Simulation summary

Calculations on InAl4BiSb4 (#160) (wavelength: 940, thickness: 800, diameter: 10, bias: 2.8, gap: HSE06, bands: hse06) with AMSET (on HSE06's bands) yield a μ_n (photodiode) of 532.5 cm²/Vs and a μ_p in the photodiode of 930.1 cm²/Vs.
With DFT-r2SCAN, we obtain for NaAgC2 (#123) a basal-plane hole effective mass of 0.82 m0 and a c-axis hole effective mass of 1.2 m0.
Calculations on electrons as charge carriers in MoO3 (#7) with HSE06 + spin-orbit coupling yield a maximum power factor per unit relaxation time (PF/τ) at 300 K of 17 ×10¹⁰ W/(m K² s), a maximum power factor per unit relaxation time (PF/τ) at 600 K of 37 ×10¹⁰ W/(m K² s) and a maximum power factor per unit relaxation time (PF/τ) at 900 K of 51 ×10¹⁰ W/(m K² s).
With r2SCAN+rVV10, we obtain for CuMn2Te4 (#227) a Drude plasma frequency of 3.19 eV, an rms band velocity at the Fermi level of 4.98 ×10⁵ m/s, a ρλ of 25.5 ×10⁻¹⁶ Ω m² and a spin polarization P of the electric current of 79 %.
Calculations on Sr4ZnMg (#123) with DFT-PBEsol yield a bulk modulus K of 18 GPa.
With r2SCAN+rVV10, we obtain for Au3(AsF6)2F6 (#14) an E_above_hull of 0.0 meV per atom, a cohesion energy of 3.18 eV atom⁻¹, a density ρ of 5.84 g cm⁻³ and a SOC-corrected formation energy of -1.737 eV atom⁻¹.
Calculations on MgY2Al7 (#115) with PET-OMat-S (machine-learned potential) yield a lowest ω_opt(Γ) (< 0 if imaginary) of 46.10 cm-1.
Calculations on the (001) surface of Cs3In2Sb2 (Immm) with r2SCAN+rVV10 yield a surface energy γ of 0.18 J/m2.
Calculations on Tl2SiSe2S (C2/m) with r2SCAN+rVV10 yield an E_above_hull of 0.0 meV per atom, a cohesion energy of 3.61 eV atom⁻¹, a density ρ of 6.24 g cm⁻³ and a SOC-corrected formation energy of -0.562 eV atom⁻¹.
With BEEF-vdW, we obtain for a neutral platinum interstitial in Sr2RhPt3Si4 (#115) (30-atom cell, from the pure elements) (remark: doubtful: it includes the strain energy of another functional's geometry) a formation energy of 2.06 eV.
With r2SCAN+rVV10, we obtain for Sr3CuSbTe2 (#194) a total magnetic moment per atom of 0.00 μB/atom.
Calculations on the (011) surface of Ag2W2O7 (P-1) (ending in Ag over O, from the bulk band edges) with DFT-r2SCAN yield an E_vac − E_VBM of 5.50 eV.
Calculations on Sr4TeS3 (#166) with r2SCAN+rVV10 yield a modulus of rigidity (G) of 32.2 GPa, an E-modulus of 79.1 GPa, a Poisson's ratio ν of 0.23, a density ρ of 4.05 g cm⁻³, a bulk modulus (K) of 48.9 GPa and a Ranganathan–Ostoja-Starzewski anisotropy index of 0.59.
Calculations on Sr on K's site in KSrCoH6 (F-43m) with DFT-HSE06 (remark: further charges may be stable) yield a (0/+) defect level above the top of the valence band of 4.05 eV and a (0/+) defect level below the bottom of the conduction band of 0.33 eV.
Calculations on Mn2GaB2 (#65) (elements: metals) with DFT-r2SCAN yield a minimum site-exchange energy of two unlike atoms of 2.31 eV.
Calculations on Heusler Co2MnGa (#225) with DFT (LDA) yield a total magnetic moment per atom of 1.02 μB/atom. As measured, Co2MnGa (Fm-3m) has a saturation moment per atom of 1 μB (L21 full Heusler, single crystal, SQUID magnetometry).